Simulation summary

## Bi₂S₃ (C2/m)
r2SCAN+rVV10 results
distance to the convex hull: 32 meV/atom
E_coh: 3.29 eV/atom
calculated density: 6.55 g/cm3
heat of formation with spin-orbit effects included: -0.294 eV/atom
measured: Bi2S3 (Pnma): cohesive energy 2.89 eV per atom (heats of formation), formation enthalpy -143.1 kJ/mol (298 K, tabulated standard enthalpy of formation); Bi2S3 (bismuthinite, stibnite type, Pnma): density 6.8081 g/cm³ (299 K, X-ray diffraction)

## Pa₃Sb₄ (I4̄3d), (110) face, Pa-terminated, with Sb beneath
r2SCAN+rVV10 results
work function: 3.1 eV

## Zr₆NbZn₅ (Immm)
r²SCAN results
elastic tensor component C11: 170 GPa
elastic tensor component C12: 98.9 GPa
elastic tensor component C13: 65.4 GPa
elastic tensor component C22: 137 GPa
elastic tensor component C23: 98.6 GPa
elastic tensor component C33: 177 GPa

## RhV₂Se₄ (C2/m)
r²SCAN results
Vzz(Rh): 3.89 ×10²¹ V/m²
ηQ(Rh): 0.79
Vzz(V): 1.75 ×10²¹ V/m²
ηQ(V): 0.93
V NQCC (absolute value): 2.21 MHz
highest nuclear quadrupole resonance frequency of vanadium: 0.429 MHz